{"compound": "Y4ZrSi3", "space_group": "P-31m", "method": "r²SCAN", "ΔEf [eV atom⁻¹]": -0.77}
{"compound": "V4CrMn5", "space_group": "P4/mmm", "method": "r²SCAN", "V 3d PDOS at EF (states/eV/V atom)": 0.65, "Cr 3d PDOS at EF (states/eV/Cr atom)": 0.37, "Mn 3d PDOS at EF (states/eV/Mn atom)": 0.29}
{"compound": "TiFeCoSi", "space_group": "P4222", "method": "optB86b-vdW", "net magnetization [μB/atom]": 0.21, "observed": "TiFeCoSi (F-43m): saturation moment per atom 0.3108 μB (magnetometry)"}
{"compound": "ordered Ti2Ge0.5Si0.5", "space_group": "P4/mcc", "method": "optB86b-vdW", "computed E_gap [eV]": 0.00}
{"compound": "Mg4Cu2Ga5", "space_group": "P2/m", "method": "r²SCAN", "elastic stiffness C46 [GPa]": 2.2}
{"compound": "Sr4ZrN4", "space_group": "P-1", "method": "phonons at Γ and the response to a field (r²SCAN+rVV10)", "static permittivity entered in the AMSET transport calculation": 16.1, "ħω_po [meV]": 47}
{"compound": "Sr5Ru4O15", "space_group": "P-3c1", "method": "r²SCAN", "Neel temperature [K]": 242, "mean-field ordering temperature [K]": 379, "Weiss temperature [K]": -399, "spin-wave velocity along the fastest direction [km/s]": 32}
{"compound": "LaMn3Cr4O12", "space_group": "Im-3", "method": "r²SCAN+U", "maximum oxygen nuclear quadrupole resonance (NQR) frequency [MHz]": 1.03}
{"compound": "FrTl4Cl5", "space_group": "Immm", "method": "r²SCAN+rVV10 shifted to the HSE06 gap", "absorption threshold for vertical transitions at α = 1 μm⁻¹ [eV]": 3.67, "computed E_onset − Eg [eV]": 0.10, "absorption threshold for vertical transitions at α = 10 μm⁻¹ [eV]": 4.25, "α_dir(589 nm) [per μm]": 0.00, "ideal solar cell efficiency for a 0.5 μm thick absorber with direct absorption only [%]": 0.6}
{"compound": "copper metagermanate", "space_group": "P-1", "method": "r²SCAN shifted to the HSE06 gap", "principal index of refraction at λ = 589 nm with vibration direction 24° from c": 1.82, "RI at 589 nm (vibration direction 28° from b)": 1.96, "index of refraction at 51° to the a-axis for a wavelength of 589 nm": 1.99}
{"compound": "La3Al2Sn3", "space_group": "Cmcm", "method": "r²SCAN", "ωp [eV]": 1.75, "Fermi velocity vF (rms) [×10⁵ m/s]": 2.66, "resistivity–mean free path product (ρλ) [×10⁻¹⁶ Ω m²]": 47.8, "lowest Drude plasma frequency [eV]": 1.19, "ωp,max [eV]": 2.07, "resistivity scaling figure of merit ρλ for the best axis [×10⁻¹⁶ Ω m²]": 34.4}
{"compound": "SrFeSi2O6", "space_group": "Ama2", "method": "r²SCAN+U", "net magnetization [μB/atom]": 0.00}
{"compound": "ScTi2N3", "space_group": "P-3m1", "system": "keeping the ScHf2N3 lattice", "method": "r²SCAN", "average nearest-neighbor distance [Å]": 2.243, "mean distance d_avg of the 6 nearest atoms from the Ti site [Å]": 2.233}
{"compound": "cuprous iodide", "space_group": "C2/m", "method": "Meep, on r²SCAN+rVV10 with the gap of HSE06", "wire-grid polarizer extinction ratio at 193 nm [dB]": 36.3, "optical transmission through the wire-grid polarizer (WGP) at 193 nm [%]": 23}
{"compound": "La6AgZn3", "space_group": "P21/m", "method": "r²SCAN", "ωp [eV]": 1.76, "Fermi velocity vF (rms) [×10⁵ m/s]": 1.91, "resistivity–mean free path product (ρλ) [×10⁻¹⁶ Ω m²]": 33.5, "lowest Drude plasma frequency [eV]": 1.59, "ωp,max [eV]": 1.97, "resistivity scaling figure of merit ρλ for the best axis [×10⁻¹⁶ Ω m²]": 28.3}
{"compound": "PbGeSn2S3Se", "space_group": "Pm", "method": "PBEsol", "bulk elastic modulus [GPa]": 47}